According to r²SCAN, the Bi3O7Pd(111) surface in C222_1 (O-terminated, with O and Bi beneath) has a workfunction of 5.8 eV.
According to GGA-PBEsol, ordered In0.5Al0.5Se in Cc has a transverse elastic wave velocity in the polycrystal of 1.743 km/s and a Debye characteristic temperature from elastic data of 195.3 K.
At the r2SCAN+rVV10 level, the AgIn3P2Se2(001) surface in P-4m2 (terminated by half a plane of Ag, with Se beneath, from the bulk band edges) shows an E_vac − E_CBM of 4.8 eV.
According to r2SCAN+rVV10, MnSe4Sn3 in Cmmm has an average net Bader charge per Mn atom of 1.16 e, an average net Bader charge per Sn atom of 0.92 e and an average net Bader charge per Se atom of -0.98 e.
At the r²SCAN level, Ge6Pr2Zn3 in Cmcm shows a second-order elastic constant C44 of 58.6 GPa, a second-order elastic constant C55 of 42.3 GPa and a second-order elastic constant C66 of 56.1 GPa.
At the r²SCAN level, AuBa2Pt2 in C2/c shows a g(EF) of 0.29 per eV per atom.
According to an optimally tuned hybrid (PBE-based), B3 aluminum antimonide has a tuned short-range Fock exchange fraction α of 26.8 % and a spread of the WF selected for tuning of 3.82 Å².
According to r²SCAN, As4Ta5 in I4/m has a second-order elastic constant C16 of 12.4 GPa.
According to r2SCAN+U, CoHLiO5S in P2_1/c has an electron effective mass along b of 48 m₀.
At the PET-MAD-S 1.6 (machine-learned potential) level, Hg2Se5Sn2Zn in I-4m2 shows a minimum optical phonon frequency ω_min at the Γ point (imaginary modes negative) of -45.46 cm^-1.
At the WC level, LaNiSn in P4/nmm shows a N(E) within ~0.2 eV of EF of 0.649 states/eV per atom.
At the r²SCAN level, MnNiSb4 in P2/m shows an average on-site plus induced spin moment μs per Mn of 3.05 μB.
At the r²SCAN level, BaBPO5 in P3121 shows a bulk modulus B of 89 GPa.
According to HSE, the O self-interstitial in BaMgO2 in P4/nmm (remark: further charges may be stable) has a (0/-2) defect level above the top of the valence band of 2.58 eV and a (0/-2) defect level below the bottom of the conduction band of 1.61 eV.
At the r2SCAN + spin-orbit coupling level, CFeLa in Fmmm shows an orbital magnetic moment of iron with spins along the b axis of 0.030 μB.
At the r²SCAN level, Cu4Pt3Sc2 in C2/m shows a Cu–Cu nearest-neighbor distance of 2.66 Å, a minimum Pt–Cu interatomic distance of 2.68 Å and a minimum Sc–Pt interatomic distance of 2.68 Å.
According to r²SCAN, GaMnNi4 in C2/m has a gallium 4p occupation number per atom of 2.7 and a mean energy of the filled gallium 4p states measured from the Fermi level of -4.11 eV.
According to r²SCAN, ClF2HPb in P2_1/m has a Pb-site Vzz of 4.77 ×10²¹ V/m², an asymmetry parameter η of the Pb EFG tensor of 0.95, a H-site Vzz of 1.98 ×10²¹ V/m², an asymmetry parameter η of the H EFG tensor of 0.00, a magnitude of the H quadrupole coupling constant of 0.137 MHz and a highest ν_NQR(H) of 0.103 MHz.
At the HSE06 + spin-orbit coupling level, electrons in BeCd3Te4 in I-42m shows a maximum PF/τ at 300 K of 1.4 ×10¹⁰ W/(m K² s), a maximum PF/τ at 600 K of 5.2 ×10¹⁰ W/(m K² s) and a maximum PF/τ at 900 K of 16 ×10¹⁰ W/(m K² s).
According to HISS, ordered Hf0.5Ti0.5Si in Pmn2_1 has a calculated band gap of 0.0 eV.
According to DFT-LDA, the (100) facet of IST (In3SbTe2) in Immm (6.5 Å thick film) has a N(E) within ~0.2 eV of EF of 0.554 states/eV per atom.
At the r²SCAN level, NiSiY in Pnma shows a bare Drude plasma energy of 3.47 eV, a smallest principal Drude plasma energy ħω_p of 2.85 eV, a lowest plasmon energy ħω_pl of 15.90 eV, a total solar absorptance of an opaque surface of 51 %, a fraction of daylight transmitted by a 10-nm-thick film of 32 % and a spectral width of the hyperbolic regime of 0.00 eV.
According to r²SCAN, hcp nickel in P6_3/mmc has a nickel 3d occupation number per atom of 8.8 and a mean energy of the filled nickel 3d states measured from the Fermi level of -2.31 eV.
According to r2SCAN shifted to the HSE06 gap, CN in Pnnm has a na(589 nm) of 2.25, a refractive index nb at 589 nm of 2.12 and a refractive index nc at 589 nm of 2.20. Experimentally, CN (Pbca) has a refractive index of 1.462 (film, at 670 nm, 100 K, two-laser interferometry).